Calculated properties

PBEsol run on V3Zn (space group Pm-3n), (210) surface finished: surface energy = 2.5 J/m2
HSE06+D3 run on triclinic C17H22B10 (space group No. 2), 0.5 GPa finished: volume = 9 A^3/atom; vs observed: C17H22B10 (P-1) at ambient pressure: volume 9.63 Å³/atom (293 K, diffraction)
r2SCAN+U run on monoclinic Ca2CrO6Ti (space group No. 14) finished: net spin moment = 0.2 μB per atom
PBEsol run on cubic CoCuRu6 (space group No. 200) (remark: doubtful) finished: net spin moment = 0.2 μB per atom